## Mo6GaGe [Pm-3]
r2SCAN results
G-modulus: 129 GPa
Young's modulus: 331 GPa

## C13H13OP [Pc]
r2SCAN+rVV10 results
G-modulus: 4.9 GPa
Young's modulus: 13.0 GPa
Poisson's ratio: 0.33
mass density: 1.37 g/cm^3
bulk modulus: 12.1 GPa
elastic anisotropy index Aᵁ: 2.2

## La3Pd4Ge2Si2 [Immm]
r2SCAN results
G-modulus: 34.2 GPa
Young's modulus: 92.6 GPa
Poisson's ratio: 0.35
mass density: 7.49 g/cm^3
bulk modulus: 103 GPa
elastic anisotropy index Aᵁ: 0.13

## Ta4Co8CuAl3 [Pm-3m]
r2SCAN results
G-modulus: 113 GPa
Young's modulus: 286 GPa

## SrVO3 [P4/mbm]
r2SCAN+U results
G-modulus: 109 GPa
Young's modulus: 273 GPa
Poisson's ratio: 0.25
mass density: 5.39 g/cm^3
bulk modulus: 178 GPa
elastic anisotropy index Aᵁ: 0.06
measured: SrVO3 (Pm-3m): shear modulus = 90 GPa, Young's modulus = 224 GPa

## Ba2PBr [R-3m]
r2SCAN+rVV10 results
G-modulus: 18 GPa
Young's modulus: 45 GPa

## Zr7B8N3 [R3m]
r2SCAN results
G-modulus: 208.4 GPa
Young's modulus: 489 GPa

## YMnInSe3 [Cmcm]
r2SCAN+rVV10 results
G-modulus: 11.9 GPa
Young's modulus: 31.7 GPa
Poisson's ratio: 0.33
mass density: 5.18 g/cm^3
bulk modulus: 29.0 GPa
elastic anisotropy index Aᵁ: 14

## MnGa4 [Im-3m]
r2SCAN results
G-modulus: 66.6 GPa
Young's modulus: 160 GPa
Poisson's ratio: 0.20
mass density: 6.42 g/cm^3
bulk modulus: 88.9 GPa
elastic anisotropy index Aᵁ: 0.04

## Sc4PtCu2Al [R-3m]
r2SCAN results
G-modulus: 42.8 GPa
Young's modulus: 113 GPa
Poisson's ratio: 0.32
mass density: 6.17 g/cm^3
bulk modulus: 102 GPa
elastic anisotropy index Aᵁ: 0.60

## BaCu9Si4 [I4/mcm]
r2SCAN results
G-modulus: 76.5 GPa
Young's modulus: 192 GPa
Poisson's ratio: 0.25
mass density: 7.05 g/cm^3
bulk modulus: 130 GPa
elastic anisotropy index Aᵁ: 0.06

## CaNb2O4 [Pbcm]
r2SCAN results
G-modulus: 87.9 GPa
Young's modulus: 224 GPa
Poisson's ratio: 0.28
mass density: 5.48 g/cm^3
bulk modulus: 164 GPa
elastic anisotropy index Aᵁ: 1.8